First-principles data

crystal	symmetry	system	theory	remark	volume [Å^3/atom]	lab value
WOI2	R-3	-	r²SCAN+rVV10	-	28.3	-
β-BiFeO<sub>3</sub>	Pnma, no. 62	-	DFT (PBEsol)	not the ground state	11.4	BiFeO3 (R3c): volume 12.40 Å³/atom (10 K, diffraction)
Fe2Pt5Ni3	C2/m	-1% uniaxial strain along [010]	EAM (force field)	-	12.7	-
Li2Mg27Zn8Hf2O40	P1	-	r2SCAN meta-GGA	-	9.6	-
NdInVN<sub>3</sub>	P2<sub>1</sub>/c, no. 14	-	r2SCAN meta-GGA	-	16.5	-
SnIrTe4	C2/m	-	r²SCAN+rVV10	-	27.8	-
CaRh<sub>2</sub>O<sub>4</sub>	Pnma, no. 62	-	r2SCAN meta-GGA	-	10.8	volume 10.48 Å³/atom (diffraction)
GaBNP	Pmc21	-	r2SCAN meta-GGA	-	11.8	-
CeRu2Ge2	No. 139	-	r2SCAN meta-GGA	-	18.2	-
Y<sub>4</sub>Ge<sub>2</sub>C	Cmce, no. 64	-	r2SCAN meta-GGA	-	23.9	-
C<sub>9</sub>H<sub>10</sub>N<sub>4</sub>O<sub>2</sub>S	P-1, no. 2	-	r²SCAN+rVV10	-	9.5	-
BaLaAl<sub>2</sub>Ge	Cmcm, no. 63	-	r2SCAN meta-GGA	-	28.4	-
Mg<sub>3</sub>O<sub>2</sub>Se	Cc, no. 9	-	r2SCAN meta-GGA	-	15.4	-
SbTlF6	R-3	-	SevenNet-l3i5 (machine-learned potential)	-	23.0	-
La<sub>4</sub>AsPTe<sub>2</sub>	Pmm2, no. 25	-	r2SCAN meta-GGA	-	31.5	-
Mg2CoSe3	Cmc21	-	r²SCAN+U	-	25.1	-